First-principles data

amorphous Si11Te89 (at.%) | r2SCAN+rVV10 (remark: a learned potential made the glass) | mass per unit volume: 5.33 g/cm^3
EuAl2GaSi [I4mm] | r2SCAN | net spin moment: 1.44 μB/atom
C2H5N5 [P3_1] | r2SCAN+rVV10 | cell volume per atom: 8.5 Å^3/atom [experiment: volume 8.86 Å³/atom (294 K, diffraction)]
SrCuSn4 [P2_1/m] | r2SCAN | K0: 49 GPa